DFT results

[GGA-PBEsol] CuInSe₂ in P3m1: shear modulus (Hill average) = 18.54 GPa, Young's modulus (Hill average) = 50.35 GPa, energy relative to the I-42d structure = 60.26 meV/atom, Poisson's ratio (Hill average) = 0.358, longitudinal speed of sound in a polycrystal = 3.804 km/s, transverse speed of sound in a polycrystal = 1.788 km/s [measured: CuInSe2 (I-42d): shear modulus = 21.81 GPa (polycrystal, 295 K, from pulse-echo speeds of sound), Poisson's ratio = 0.35 (polycrystal, 295 K, from pulse-echo speeds of sound), longitudinal speed of sound = 4.143 km/s (polycrystal, 295 K, ultrasonic pulse-echo); CuInSe2 (chalcopyrite, I-42d): Young's modulus = 68.8 GPa (ultrasound); CuInSe2 (diamond-like, I-42d): transverse speed of sound = 2.1 km/s (literature experiment)]
[PET-OMat-S (machine-learned potential)] ZrAgSb in Pnma: shear modulus (Hill average) = 27.22 GPa, Young's modulus (Hill average) = 74.42 GPa, Poisson's ratio (Hill average) = 0.367, longitudinal speed of sound in a polycrystal = 3.972 km/s, transverse speed of sound in a polycrystal = 1.820 km/s, elastic Debye temperature = 219.2 K
[SevenNet-l3i5 (machine-learned potential)] Lu₆Al₂CO in P4/mmm, superlattice with 1/1 periodicity: shear modulus (Hill average) = 45.29 GPa, Young's modulus (Hill average) = 117.8 GPa, Poisson's ratio (Hill average) = 0.300, longitudinal speed of sound in a polycrystal = 4.168 km/s, transverse speed of sound in a polycrystal = 2.226 km/s, elastic Debye temperature = 270.2 K
[PET-OMat-S (machine-learned potential)] Nb₂Ti₃N₅ in P6̄m2: shear modulus (Hill average) = 179.8 GPa, Young's modulus (Hill average) = 443.0 GPa, elastic constant C11 = 521.7 GPa, elastic constant C12 = 143.6 GPa, elastic constant C13 = 116.8 GPa, elastic constant C33 = 691.3 GPa
[GGA-PBEsol] Ga₃AlP₂As₂ in Fmm2: shear modulus (Hill average) = 46.37 GPa, Young's modulus (Hill average) = 116.0 GPa, Poisson's ratio (Hill average) = 0.251, Vickers hardness (empirical estimate) = 7.001 GPa, longitudinal speed of sound in a polycrystal = 5.668 km/s, transverse speed of sound in a polycrystal = 3.268 km/s
[r²SCAN] CdPo in F4̄3m: shear modulus (Hill average) = 11.41 GPa, Young's modulus (Hill average) = 30.89 GPa, elastic constant C11 = 44.17 GPa, elastic constant C12 = 30.63 GPa, elastic constant C44 = 16.18 GPa, Poisson's ratio (Hill average) = 0.353
[PET-OMat-S+D3(BJ) (machine-learned potential)] GaSb3SeTe5 in Pm (remark: doubtful: the cell is unstable against strain in DFT): shear modulus (Hill average) = 13.71 GPa, Young's modulus (Hill average) = 36.17 GPa, Poisson's ratio (Hill average) = 0.319
[MACE-MPA-0+D3(BJ) (machine-learned potential)] MgV₂O₂F₈ in C2/m: shear modulus (Hill average) = 10.61 GPa, Young's modulus (Hill average) = 26.02 GPa, Poisson's ratio (Hill average) = 0.226
[r²SCAN] NaMgBiI₆ in P312: shear modulus (Hill average) = 7.11 GPa, Young's modulus (Hill average) = 18.48 GPa, elastic constant C11 = 30.58 GPa, elastic constant C12 = 13.33 GPa, elastic constant C13 = 8.73 GPa
[LDA] Pb₅SnSe₃S₃ in P4/mmm: shear modulus (Hill average) = 34.56 GPa, Young's modulus (Hill average) = 87.44 GPa, elastic constant C11 = 106.4 GPa, elastic constant C12 = 66.26 GPa, elastic constant C13 = 13.73 GPa, elastic constant C33 = 158.5 GPa
[SevenNet-l3i5 (machine-learned potential)] Rb₂OsO₂F₄ in C2/m: shear modulus (Hill average) = 9.29 GPa, Young's modulus (Hill average) = 24.26 GPa, Poisson's ratio (Hill average) = 0.306, longitudinal speed of sound in a polycrystal = 2.580 km/s, transverse speed of sound in a polycrystal = 1.364 km/s, elastic Debye temperature = 175.4 K